Simulation summary

Crystal & Space group & Case & Functional & Result & experiment \\
\hline
K$_2$SrPuF$_8$ & I-4m2, No. 119 & - & r2SCAN+U & calculated E$_g$ 2.51 eV & - \\
CsScH2P2O8 & P21/c & +4.5% uniaxial strain along [100] & MACE-MPA-0 (machine-learned potential) & E$_{strain}$ 6.981 meV/atom; σ (uniaxial, tension positive) 3.772 GPa & - \\
Mo & Im-3m, No. 229 & - & r2SCAN meta-GGA & density 10.19 g/cm³; E$_{compound}$ − E$_{competing}$ phases 2 meV/atom; cohesive energy of the solid 5.63 eV per atom; Fermi-level density of states 0.55 per eV per atom & density = 10.2 g/cm³ (bcc, 298 K), cohesive energy = 157.3 kcal/mol (heat of atomisation at 298 K) \\
Li$_2$Cu$_2$ZrSe$_4$ & C2/m, No. 12 & - & r2SCAN meta-GGA & d$_{NN}$(Cu–Se) 2.39 Å; d$_{NN}$(Li–Se) 2.65 Å; d$_{NN}$(Zr–Se) 2.70 Å & - \\
CaMnZnH$_6$ & P6$_3$/mmc, No. 194 & - & r2SCAN meta-GGA & EFG tensor eigenvalue V$_{zz}$ for Ca -0.46 ×10²¹ V/m²; EFG asymmetry parameter η at the Ca site 0.71; modulus of the calcium nuclear quadrupole coupling e²Qq/h 0.458 MHz; highest Ca NQR frequency 0.093 MHz; EFG tensor eigenvalue V$_{zz}$ for Mn -3.35 ×10²¹ V/m²; EFG asymmetry parameter η at the Mn site 0.49 & - \\
SrIr2 & Fd-3m & - & r2SCAN meta-GGA & saturation magnetic polarisation J$_s$ 0.099 T; spin polarization of the density of states at the Fermi level 4 % & - \\
BaLaCoO$_4$ & P2$_1$2$_1$2$_1$, No. 19 & - & r2SCAN+U & occupation n_5p per Ba atom 5.9; occupied Ba 5p band center relative to the valence band maximum -11.21 eV; occupation n_5d per La atom 1.2; occupied La 5d band center relative to the valence band maximum -2.70 eV; occupation n_4f per La atom 0.2; occupied La 4f band center relative to the valence band maximum -1.77 eV & - \\
Ag$_2$S$_2$O$_7$ & P-1, No. 2 & - & r2SCAN meta-GGA & cell volume per atom 13.0 Å3/atom & - \\
trirutile CoSb$_2$O$_6$ & - & - & DFT-LDA & local spin moment on Co 2.39 μB & ordered moment = 3.3 μB (powder, for Co, neutron diffraction) \\
Cu3AsS4 & P-43m & +2.4% biaxial strain in the (001) plane, other dimensions held & DFT (PBEsol) & minimum optical phonon frequency ω$_{min}$ at the Γ point (imaginary modes negative) 83.65 cm⁻¹ & - \\
NaSrZn2F8 & I-4 & - & HSE06 hybrid DFT & calculated band gap in one spin channel 7.99 eV & - \\
Ba2PtSe & R-3m & - & r2SCAN+rVV10 & elastic stiffness C11 68.2 GPa; elastic stiffness C12 23.8 GPa; elastic stiffness C13 31.9 GPa; elastic stiffness C33 60.9 GPa; elastic stiffness C44 30.4 GPa; elastic stiffness C14 11.8 GPa & - \\
Sr2SiO4 & P21/m & (010) surface, 14.2 Å film & HSE06 hybrid DFT & calculated smallest valence-to-conduction band gap at the same k-point 5.046 eV & - \\
rhombohedral AlF$_3$(01-12) on a HfO$_2$(001) (Pbca) substrate & - & - & r2SCAN+rVV10 & work per unit area to separate the interface into two free surfaces 0.99 J/m^2; shortest nearest-neighbour distance across the interface 1.88 Å; interface dipole 1.11 eV & - \\
C14H18Br2HgN2 & P-1 & - & r2SCAN+rVV10 & convex hull distance ΔE$_{hull}$ 159 meV/atom; cohesive energy of the solid 4.54 eV per atom; density 2.39 g/cm³; ΔH$_f$ (incl. SOC) -0.122 eV per atom & - \\
ZnAlF$_5$ & Immm, No. 71 & - & r2SCAN meta-GGA & cell volume per atom 11.5 Å3/atom & - \\